{"compound": "CdSiAs2", "space_group": "Pna21", "method": "HSE06", "calculated band gap [eV]": 1.64, "expt.": "CdSiAs2 (chalcopyrite, I-42d): band gap = 1.55 eV (at Γ)"}
{"compound": "2H-CdI2", "space_group": "P-3m1", "method": "HSE06", "calculated band gap [eV]": 3.31, "expt.": "band gap = 3.48 eV (an indirect gap, at 77 K, by optical absorption, on a single crystal)"}
{"compound": "BaB2S4", "space_group": "I422", "method": "r²SCAN", "calculated band gap [eV]": 2.72}
{"compound": "Na2MoO4", "space_group": "Fd-3m", "method": "HSE06@PBE", "calculated band gap [eV]": 6.30, "expt.": "optical gap = 4.57 eV (absorption edge from [F(R)hv]^2 plot, UV-Vis diffuse reflectance)"}
{"compound": "La4Hf3O12", "space_group": "R-3", "method": "HSE06", "calculated band gap [eV]": 5.92}
{"compound": "RbOH", "space_group": "Pnma", "method": "HSE06", "calculated band gap [eV]": 5.03}
{"compound": "Li4Sr3Si2N6", "space_group": "C2/m", "method": "HSE06", "calculated band gap [eV]": 3.22}
{"compound": "Y4AgHg2In", "space_group": "R-3m", "system": "shear strain of +3.38% between the [0001] and [11-20] directions", "method": "r²SCAN", "calculated band gap [eV]": 0.00}